First-principles data

formula, space group, system, method, result, experiment
B2BaBr8, C2/c, -, r2SCAN+rVV10, theoretical lowest direct bandgap 4.61 eV, -
Ag2PdY3, C2/m, -, r2SCAN+rVV10, D(E) averaged from about 0.4 eV below to about 0.4 eV above EF 0.639 states/eV per atom, -
HfAgCuAl, F-43m, -, SCAN, formation enthalpy -0.3 eV per atom, -
CoN2OSr3, P4/mmm, -, DFT-r2SCAN, formation enthalpy -1.3 eV per atom, -
BiCuOTe, P4/nmm, (102)-oriented surface, r2SCAN+rVV10, γ_surf 0.5 J m⁻², -
NbO9RbS2, Pnma, -, DFT-r2SCAN, atomic volume 15 Å3/atom, volume 14.74 Å³/atom (diffraction)
F7HgNa2Ni, Imma, -, r2SCAN+U, E_above_hull 0.0 meV/atom; mass density 5.06 g/cm³; ΔHf (incl. SOC) -2.264 eV per atom, -
chalcopyrite AgInS2, I-42d, -, "HSE06 with spin-orbit coupling where it matters, at 300 K", HSE06 electron DOS mass 0.17 m_0, -